First-principles data

| compound | space group | system | method | volume [A^3/atom] | experiment |
|---|---|---|---|---|---|
| tetragonal ScAlAs$_{2}$ | P$\bar{4}$m2 | - | PBE | 26.2 | - |
| trigonal Zn$_{4}$ThN$_{4}$ | P$\bar{3}$m1 | - | HSE06 | 13.7 | - |
| Lu2Os3Zn | P63/mmc | - | r2SCAN | 17.2 | - |
| rhombohedral LuSF | R$\bar{3}$m | - | r2SCAN | 18.3 | volume = 18.72 Å³/atom (diffraction) |
| rhombohedral InGaP$_{2}$ | R$\bar{3}$m | - | r2SCAN | 18.7 | - |
| trigonal CdPbSnSe$_{3}$ | P3m1 | - | BLYP | 29.4 | - |
| cubic Rb$_{2}$NaInF$_{6}$ | Fm$\bar{3}$m | - | PBEsol | 16.3 | - |
| ZnGeN2 | R-3m | - | PET-OMAD-S (machine-learned potential) | 9.5 | ZnGeN2 (Pna21): volume = 11.40 Å³/atom (diffraction) |
| Hf2ZrNbO8 | Amm2 | - | PET-OMat-S (machine-learned potential) | 11.2 | - |
| tetragonal MgCuGe | P4/nmm | - | r2SCAN | 16.3 | - |
| Li | Fm-3m | - | r2SCAN | 21.0 | volume = 21.35 Å³/atom (diffraction) |
| tetragonal Li$_{2}$Ag$_{5}$In | I4/mmm | - | r2SCAN | 17.1 | - |
| orthorhombic TiOF (titanium(III) oxyfluoride) | Pmmn | - | rev-vdW-DF2 | 11.6 | - |
| rhombohedral Cd$_{3}$SSe$_{2}$ | R3 | +3% biaxial strain in the (0001) plane | PBEsol | 27.9 | - |
| orthorhombic KVMoF$_{6}$ | Ima2 | - | r2SCAN+U | 17.9 | - |
| RbAuCd4As2 | R-3m | - | r2SCAN | 27.2 | - |
| tetragonal Bi$_{2}$O$_{2}$Se (bismuth oxyselenide) | I4/mmm | +2.25% biaxial strain in the (001) plane | PET-OMAD-S (machine-learned potential) | 18.8 | unstrained Bi2O2Se (I4/mmm): volume = 18.49 Å³/atom (diffraction) |
| Be2GeO4 | P-1 | - | HSE06 | 9.4 | - |
| rhombohedral CrVO$_{3}$ | R3c | - | PBE | 9.9 | - |
| hexagonal Pt$_{2}$Al$_{2}$Sn | P6$_{3}$/mmc | - | r2SCAN | 18.4 | - |
| tetragonal Li$_{2}$BeH$_{4}$ (lithium tetrahydridoberyllate) | I4$_{1}$/a | - | r2SCAN | 10.3 | Li2BeH4 (P21/c): volume = 8.76 Å³/atom (293 K, diffraction) |
| rhombohedral Mg$_{5}$CdBi$_{4}$ | R3m | - | r2SCAN | 29.1 | - |
| orthorhombic CsLuZnS$_{3}$ | Cmcm | - | r2SCAN | 26.5 | - |
| rhombohedral HgU$_{2}$O$_{7}$ | R3m | - | r2SCAN+D4 | 12.8 | - |
| body-centered cubic elemental rubidium | - | - | MACE-MPA-0 (machine-learned potential) | 88.4 | volume = 88.14 Å³/atom (77 K, diffraction) |
| tetragonal WVC | I$\bar{4}$m2 | - | r2SCAN | 11.8 | - |
| trigonal Ti$_{3}$RuOs$_{2}$ | P$\bar{3}$m1 | - | PET-OMAD-S (machine-learned potential) | 14.3 | - |
| tetragonal Ir$_{2}$BeB$_{2}$ | I4/mmm | - | PBE | 10.1 | - |
| rhombohedral CrSiTe$_{3}$ (chromium silicon tritelluride) | R$\bar{3}$ | - | r2SCAN+rVV10 | 27.9 | - |
| hexagonal SrGa$_{2}$Bi$_{2}$ | P6$_{3}$/mmc | - | r2SCAN | 31.7 | - |
| WCoO2F4 | Cm | - | PBE | 15.3 | - |
| L12 HfRh$_{3}$ | - | -2.4% biaxial strain in the (001) plane | PBEsol | 14.4 | unstrained HfRh3 (Pm-3m): volume = 14.96 Å³/atom (diffraction) |